Calculations on an oxygen atom occupying a phosphorus lattice site in CuAu-type InGaP2 with hybrid DFT (HSE06) (remark: further charges may be stable) yield a transition level above valence band (+1/-1) of 1.08 eV and a transition level below conduction band (+1/-1) of 0.69 eV.
Calculations on C1 La8 S3 Se4 in R-3m with r²SCAN+rVV10 yield a field gradient Vzz (C) of 0.06 ×10²¹ V/m², a field gradient's asymmetry (C) of 0.00, a field gradient Vzz (S) of -0.24 ×10²¹ V/m², a field gradient's asymmetry (S) of 0.95, a quadrupole coupling size (S) of 0.394 MHz and a highest NQR line (S) of 0.225 MHz.
With r²SCAN+rVV10 with HSE06 band edges, we obtain for Ibam Ba2ZnAs2(110) on R-3m Ba2PCl(0001) a valence offset (film less substrate) of 1.04 eV and a conduction offset (film less substrate) of 0.340 eV.
Calculations on Nb2GaC MAX phase (+2.4% biaxial strain in the (11-20) plane, other dimensions held) with PET-MAD-S 1.6 (machine-learned potential) yield a lowest optical phonon at the zone centre (negative if imaginary) of 70.72 cm⁻¹.
With r²SCAN+rVV10 shifted to the HSE06 gap, we obtain for Pa1 Rb2 S3 in C2/m a calculated onset above band gap of 0.30 eV, an onset of direct absorption at 10 per μm of 4.78 eV, a direct absorption at 589 nm of 0.00 per μm and an efficiency of an ideal solar cell 0.5 μm thick by direct absorption of 8.3 %.
With r²SCAN+rVV10, we obtain for Rb2TeS in Pnma a mean Bader charge (Rb) of 0.78 e, a mean Bader charge (Te) of -0.49 e and a mean Bader charge (S) of -1.07 e.
With hybrid DFT (HSE06), we obtain for Eu on Y's site in YAlO3 in Pnma an emission width at 300 K (hole capture at charge -1) of 0.69 eV.
With DFT (r2SCAN), we obtain for double perovskite Ba2YbRuO6 a calculated band gap of 0.6 eV.
With the study of a defect (r²SCAN+rVV10, against HSE06's band edges, with one trapped carrier's self-interaction removed), we obtain for a phosphorus atom occupying a selenium lattice site in Al1 As1 Cd1 Se1 in R3m a defect's formation energy in mid-gap, under the growth that favours it of 0.60 eV.
With hybrid DFT (HSE06), we obtain for Ba2 N1 Ru1 Zn1 in P4/mmm a lowest optical phonon at the zone centre (negative if imaginary) of 26.62 cm⁻¹.
Calculations on Ba1 Fe3 Mn3 O11 in Cmcm with r²SCAN+U yield a mean Bader basin volume (Ba) of 20.8 Å³, a mean Bader basin volume (Mn) of 7.0 Å³, a mean Bader basin volume (Fe) of 8.1 Å³ and a mean Bader basin volume (O) of 11.6 Å³.
Calculations on Bi2 In2 Pd3 in R-3m with r²SCAN+rVV10 (remark: metallic, and in good metals electrons carry most of the heat) yield a bulk over shear modulus of 2.89, a longitudinal sound speed of 2.93 km/s, a transverse sound speed of 1.42 km/s, a mean sound speed of 1.60 km/s, a Debye temperature of 171 K and a minimum lattice thermal conductivity of 0.41 W/(m K).
With HSE06 with spin-orbit coupling, we obtain for Ag2HgSiSe4 in I-42m a calculated band gap of 0.9 eV.
Calculations on Na2Ca3Si6O16 in P-1 with DFT (r2SCAN) yield a bulk over shear modulus of 1.84, a longitudinal sound speed of 6.78 km/s, a transverse sound speed of 3.80 km/s, a mean sound speed of 4.23 km/s, a Debye temperature of 532 K and a minimum lattice thermal conductivity of 1.4 W/(m K).
With the study of a defect (r²SCAN+rVV10, against HSE06's band edges, with one trapped carrier's self-interaction removed), we obtain for a cadmium atom occupying an arsenic lattice site in monoclinic As2Se3 a defect's formation energy in mid-gap, under the growth that favours it of 0.98 eV.
With PET-MAD-S 1.6 (machine-learned potential), we obtain for W3VN4 in Pm a shear modulus (Hill average) of 94.64 GPa, a Young's modulus (Hill average) of 253.4 GPa, a Poisson's ratio (Hill average) of 0.339, a longitudinal speed of sound in a polycrystal of 5.665 km/s, a transverse speed of sound in a polycrystal of 2.797 km/s and an elastic Debye temperature of 416.6 K.
With DFT (r2SCAN), we obtain for Bi1 Ti3 in Pm-3n an interband ε2 (3 eV) of 11 and an interband ε2 (5 eV) of 8.9.
Calculations on P1 Sb1 Th2 in R-3m with DFT (r2SCAN) yield a volume of 29 Å³/atom.
With r²SCAN+U, we obtain for Ba2Ce(CO3)3F in P21/m a gap slope with pressure of -3.8 meV/GPa, a calculated gap slope with log volume of 0.27 eV, a calculated least direct gap slope with log volume of 0.28 eV, a log moment slope with log volume of 0.02 and a hydrostatic bulk modulus of 70.7 GPa.
With DFT (r2SCAN), we obtain for a (100)-oriented B4 Fe1 Mn3 surface in Pm (a half-occupied layer of MnB termination above MnB and MnB) a work function of 4.5 eV.
Calculations on Au1 Mn2 Pd2 in C2/m with DFT (r2SCAN) yield a plasma frequency of 4.12 eV, a rms Fermi velocity of 5.67 ×10⁵ m/s, a resistivity times mean free path of 17.4 ×10⁻¹⁶ Ω m², a lowest plasma frequency of 3.23 eV, a highest plasma frequency of 5.10 eV and a resistivity times mean free path along best axis of 11.7 ×10⁻¹⁶ Ω m².
With r²SCAN and r²SCAN+rVV10, we obtain for Au2 S2 Sr1 in I41/amd a static dielectric constant of 12.
Calculations on Al1 Ga3 Mg4 S10 in Cm with rev-vdW-DF2 yield a formation energy of -1.2 eV/atom.
Measurements on Rh2 Si2 Yb1 (I4/mmm) find a bulk modulus of 189 GPa (300 K). With DFT (r2SCAN), we obtain for Rh2 Si2 Yb1 in I4/mmm a log moment slope with log volume of -3.57 and a hydrostatic bulk modulus of 147 GPa.